Calculated properties

Calculations on monoclinic Co₉Cu₂Ni₆Y₂ in C2/m with r2SCAN yield a density of 8.26 g/cm3, a decomposition energy ΔEd (compound minus competing phases) of 55 meV/atom, a cohesive energy per atom of 4.65 eV per atom and a DOS at the Fermi level of 0.71 per eV per atom. With PBE, we obtain for Eu3SiO in Pnma a net magnetization of 4.20 Bohr magnetons per atom. With r²SCAN+rVV10, at 0 K, by one route, we obtain for LiH2AsO4 in Fdd2 a spontaneous polarization Ps of 24.6 μC/cm². Calculations on kyawthuite (bismuth antimonate) in C2/c with HSE06 yield a theoretical smallest valence-to-conduction band separation at the same k-point of 4.41 eV. Calculations on Li in Fm-3m with LDA yield a density of states within about 0.2 eV of the Fermi energy of 0.488 states/eV per atom, an avg. Fermi velocity vF of 7.859 10⁵ m/s, a Hill shear modulus of 7.13 GPa, a Hill-averaged Young's modulus of 18.67 GPa, a C11 of 18.96 GPa and a C12 of 14.85 GPa. In experiments on Li (bcc, Im-3m), the shear modulus is 4.3 GPa and the Young's modulus is 11.7 GPa. With PBE+D3(BJ), we obtain for a 2D slab of 1T-platinum diselenide in P3̄m1 (2-layer slab) a cleavage energy of 0.71 J m⁻². With r²SCAN+rVV10, we obtain for orthorhombic Al₂YZn₁₀ in Immm a spin polarization of the current (negative for minority spin) of 0.0 %, an rms Fermi velocity of 8.95 10⁵ m/s, a smallest principal plasma frequency of 4.64 eV, a ρ × λ of 17.5 10⁻¹⁶ Ω m², a (ρλ)_min (best transport axis) of 13.4 10⁻¹⁶ Ω m² and a ρ0λ along the worst transport axis of 21.6 10⁻¹⁶ Ω m². Calculations on pyrochlore scandium disilicate in Fd3̄m with r²SCAN, of the electrons alone, at long wavelengths yield a refractive index n of 2.027 and a refractive index anisotropy (Δn) of 0.000. As measured, Sc2Si2O7 (thortveitite, C2/m) has a refractive index of 1.809 (single crystal, at 589 nm, greatest principal value). With PBEsol, we obtain for PaGe in Fm-3m a line resistivity at 8 nm linewidth and 300 K (square cross-section) of 21.7 μΩ cm. Calculations on rhombohedral AlC₂LiO₆ in R3̄ with r²SCAN+rVV10 yield a formation enthalpy of -2.15 eV per atom. Calculations on trigonal Ni₂O₆Y in P3̄1m with r2SCAN yield a largest atom-resolved magnetic moment of 0.13 Bohr magnetons, a magnetization of 0.12 T, an unsigned degree of spin polarisation at EF of 98 % and a magnetic energy difference ΔE = E_other − EFM (lowest-energy other order) of 17 meV per magnetic atom. Calculations on hexagonal Ir₃Pt in P6̄m2 with PBEsol yield a lowest optical phonon frequency at Γ (imaginary shown as negative) of 64.06 cm-1, a phonon-limited basal-plane resistivity at 300 K of 15.99 μΩ cm, a c-axis ρe-ph at 300 K of 14.71 μΩ cm, an electron-phonon coupling strength λ of 0.705 and an average distance an electron travels between collisions at 300 K of 3.316 nm. Calculations on tetragonal Ba₂O₄Re in I4/mmm with r²SCAN+rVV10 yield a cell volume per atom of 15.4 Å³ per atom. Calculations on rhombohedral Al₂SSe₃Zn in R3̄m with r²SCAN+rVV10 yield a density of 4.57 g/cm3, a decomposition energy ΔEd (compound minus competing phases) of 30 meV/atom and a cohesive energy per atom of 3.91 eV per atom. With PBE+D3, we obtain for rocksalt cadmium selenide a cell volume per atom of 22.7 Å³ per atom. Measurements on CdSe (P63mc) find a volume of 28.05 Å³/atom (diffraction). Calculations on cubic ordered Ta₀.₇₅Nb₀.₂₅C in Pm3̄m with PET-MAD-S 1.6 (machine-learned potential) yield a speed of sound (longitudinal, polycrystalline) of 5.837 km s⁻¹, a polycrystalline transverse sound velocity of 3.274 km s⁻¹ and a Debye temperature ΘD from the average sound velocity of 485.6 K.